DFT results

TiN (titanium nitride), at 4.5 GPa
functional: r2SCAN
volume: 9.3 Å³/atom
lab value: TiN (Fm-3m) at ambient pressure: volume = 9.51 Å³/atom (diffraction)

B2 RhAl in Pm-3m
functional: PBEsol
volume: 13.1 Å³/atom

β-LiAl in Fd-3m, -3% uniaxial strain along [111]
functional: PET-OMat-S (machine-learned potential)
volume: 15.5 Å³/atom

calcite-type sodium nitrate, at 2.5 GPa
functional: LDA
volume: 10.7 Å³/atom
lab value: NaNO3 (R-3c) at ambient pressure: volume = 12.28 Å³/atom (diffraction)

Ba₂Pt in R-3m
functional: r2SCAN+rVV10
volume: 44.4 Å³/atom

NbTaN2 in P-3m1
functional: PBEsol
volume: 10.6 Å³/atom

Cr2MnFe2B2 in Cmmm
functional: r2SCAN
volume: 10.0 Å³/atom

Pd (palladium), at 20 GPa
functional: PBEsol
volume: 13.4 Å³/atom
lab value: Pd (Fm-3m) at ambient pressure: volume = 14.71 Å³/atom (diffraction)